DFT results

With r²SCAN, we obtain for monoclinic double perovskite Sr2HoSbO6 an average volume per atom of 14 Å3/atom. Calculations on tetragonal gamma-LiAlO2 with HSEsol yield a calculated minimum direct energy gap of 6.366 eV. Calculations on ordered Zn0.75Hg0.25Te (space group P-43m) with PET-OMAD-S (machine-learned potential) yield a polycrystalline shear wave velocity of 1.762 km/s and a Debye temperature Θ_D from the average sound velocity of 189.9 K. With r²SCAN, we obtain for LiCaFeAs2 (space group Cmc21) an energy above the lowest-energy combination of other phases of 29 meV atom⁻¹. Calculations on tetragonal Nb5Ge3 with r²SCAN yield a calculated density of 8.50 g cm⁻³, an energy above the lowest-energy combination of other phases of 13 meV atom⁻¹, a cohesive energy (E_coh) of 6.02 eV atom⁻¹ and a DOS(E_F) of 0.45 per eV per atom. As measured, it has a density of 8.55 g/cm³ (W5Si3 type, X-ray density). Calculations on KPd2H4 (space group I4/mmm) with r²SCAN+rVV10 yield an average volume per atom of 15 Å3/atom. Calculations on ordered W0.25Mo1.75N3 (space group P1) with r²SCAN yield an average volume per atom of 10 Å3/atom. With r²SCAN+rVV10, we obtain for RbBi (space group P21/c) an enthalpy of formation of -0.5 eV atom⁻¹. Calculations on Tl2PtS3 (space group P21/m) with r²SCAN yield a G of 13 GPa and a tensile modulus of 35 GPa. With a thermal average over PBEsol's bands (fitted to HSE06's), we obtain for Sr2MgO2Cl2 (space group I4/mmm) (carriers: both) an electron conductivity mass m*_c from the HSE06 band structure of 0.515 mₑ and a m*_h,cond (HSE06 bands) of 1.697 mₑ. Calculations on RuBr2F (space group Immm) with r²SCAN+rVV10 yield a calculated density of 5.37 g cm⁻³, an energy above the lowest-energy combination of other phases of 37 meV atom⁻¹, a cohesive energy (E_coh) of 3.49 eV atom⁻¹ and a DOS(E_F) of 0.58 per eV per atom. Calculations on PbZnCl6 (space group C2) with HSE yield a calculated smallest direct band-gap energy E_g,dir of 2.82 eV. With r²SCAN, we obtain for RuIrSb2 (space group P21/m) a magnetic moment per atom of 0.0 Bohr magnetons per atom. Calculations on AlB2N3 (1 0 0) (space group Imm2) (5.5 Å thick) with LDA yield a conduction band minimum below the vacuum level of 3.5 eV. With r²SCAN, we obtain for Pd3TlPbS2 (space group R-3m) a magnetic moment per atom of 0.0 Bohr magnetons per atom. Calculations on YZrN2 (space group I41/amd) with anisotropic Eliashberg theory in r²SCAN yield an anisotropic Eliashberg T_c (r2SCAN) of 6.7 K. Calculations on Mo2PS2 (space group R-3m) with GGA-PBE yield a density of states within about 0.2 eV of the Fermi energy of 0.652 states/eV per atom. With GGA-PBEsol, we obtain for 6H-SiC (under uniaxial strain of +1.6% in the [0001] direction) a mean lateral strain ε_lat of -0.140 %. Calculations on Rb3Mn2Pd2F12 (space group Pmm2) with r²SCAN+U yield a largest atomic magnetic moment of 4.18 Bohr magnetons. Calculations on YCuSn (space group P3m1) with r²SCAN yield an enthalpy of formation of -0.6 eV atom⁻¹. Calculations on w-BN with TASK yield a calculated TASK lowest direct band gap minus fundamental band gap of 3.46 eV. Calculations on ordered Mg0.5Zn0.5Se (11-20) (space group P3m1) (4.1 Å thick) with HSE06@PBE yield a calculated minimum direct energy gap of 3.868 eV. Calculations on Li7N2F (space group Cmcm) with HSE yield a calculated band gap of 2.3 eV. With SevenNet-l3i5 (machine-learned potential), we obtain for cubic GaN a G_H of 89.34 GPa, an aggregate Young's modulus Y (VRH) of 229.1 GPa, a C11 of 241.2 GPa, a C12 of 142.1 GPa, a C44 of 132.5 GPa and a Poisson's ratio (Hill) of 0.282. Measurements on it find a C11 of 285 GPa (4.7 K, picosecond acoustics). Measurements on GaN (F-43m) find a Young's modulus of 293 GPa (film, Berkovich nanoindentation), a C12 of 149 GPa (film, 515 nm, 295 K, surface Brillouin scattering) and a C44 of 157.7 GPa (film, 515 nm, 295 K, surface Brillouin scattering). Measurements on GaN (P63mc) find a shear modulus of 118 GPa. Measurements on GaN (wurtzite, P63mc) find a Poisson's ratio of 0.23.